LDA predicts that F8Mg2NiSr (space group P2/m) (↑↑ spin arrangement) has an atomic volume of 12 Å³ per atom.
PBEsol gives NOTi6 (space group R-3) an atomic volume of 13 Å³ per atom.
r2SCAN+D3(BJ) predicts that 21H-CSi (space group P3m1) (-1.5% (0001) biaxial strain) has an atomic volume of 10 Å³ per atom. In experiments on unstrained CSi (R3m), the volume is 10.33 Å³/atom (diffraction).
r2SCAN predicts that BPt5 (space group P2_1/c) has an atomic volume of 14 Å³ per atom.
r2SCAN gives C14GeHf21Sb13Tl (space group R3) an atomic volume of 21 Å³ per atom.
r2SCAN+rVV10 predicts that BiSb3Te6 (space group R3m) has an atomic volume of 34 Å³ per atom.
r2SCAN gives Ge6MoV2 (space group C222) an atomic volume of 15 Å³ per atom.
PBEsol predicts that InTi2 (space group Cmcm) has an atomic volume of 18 Å³ per atom.
r2SCAN gives ScPdAgAl (space group F-43m) an atomic volume of 17 Å³ per atom.
r2SCAN predicts that Hf5Zn3 (space group P4/mmm) has an atomic volume of 19 Å³ per atom.
r2SCAN predicts that AlGa2Pd2Y (space group P-3m1) has an atomic volume of 18 Å³ per atom.
PBE0-1/3 predicts that Cu2S3Si (space group Cmc2_1) (-1% (001) biaxial strain) has an atomic volume of 18 Å³ per atom.
r2SCAN predicts that Mo2O5Zr (space group Cmcm) has an atomic volume of 13 Å³ per atom.
r2SCAN gives In2Pd8S (space group Immm) an atomic volume of 16 Å³ per atom.
r2SCAN predicts that BaZn4Zr (space group P6/mmm) has an atomic volume of 22 Å³ per atom.
HSE06 predicts that CrCuO2 (space group Cmcm) (remark: doubtful) has an atomic volume of 11 Å³ per atom. In experiments on CrCuO2 (R-3m), the volume is 10.91 Å³/atom (diffraction).
r2SCAN predicts that Al5CuNiSr (space group Imm2) has an atomic volume of 18 Å³ per atom.
r2SCAN gives AsGa2InP2 (space group I-4m2) (+3.6% (001) biaxial strain) an atomic volume of 24 Å³ per atom.
r2SCAN+SOC gives WGe5C6 (space group C222) (at 6 GPa) an atomic volume of 12 Å³ per atom.
r2SCAN predicts that MoSiZr (space group Pnma) has an atomic volume of 17 Å³ per atom.
r2SCAN gives Ag8S6Ti (space group Pmn2_1) an atomic volume of 20 Å³ per atom. Experimentally, Ag8S6Ti (Pna21) has a volume of 19.98 Å³/atom (diffraction).
r2SCAN gives ordered Sc0.4In0.2Ga0.4N (space group R3m) (3 GPa) an atomic volume of 11 Å³ per atom.
r2SCAN predicts that Mg2Yb (space group P6_3/mmc) has an atomic volume of 27 Å³ per atom. Measurements on it find a volume of 28.33 Å³/atom (diffraction).
r2SCAN gives CoCrGaMn (space group F-43m) an atomic volume of 13 Å³ per atom.
r2SCAN gives Li3NbO4 (space group I4/mmm) (9 GPa) an atomic volume of 8 Å³ per atom. Measurements on Li3NbO4 (C2/m) at ambient pressure find a volume of 9.39 Å³/atom (20 K, diffraction).
r2SCAN+rVV10 gives Al2NiS4 (space group R-3m) an atomic volume of 19 Å³ per atom.
r2SCAN predicts that Cl4LiMgRb (space group I4mm) has an atomic volume of 27 Å³ per atom.
r2SCAN gives Sc3Os3BeGe2 (space group P-62m) an atomic volume of 15 Å³ per atom.
r2SCAN+rVV10 predicts that C20H12ClNO4S (space group P-1) has an atomic volume of 10 Å³ per atom.
HSE06 predicts that BiHfZr2N4 (space group P2/m) has an atomic volume of 13 Å³ per atom.
HSE06 gives Sr5Ti2N6 (space group C2/c) an atomic volume of 18 Å³ per atom.
PET-OMat-S (machine-learned potential) predicts that Ir2La2Ni (space group Immm) has an atomic volume of 21 Å³ per atom.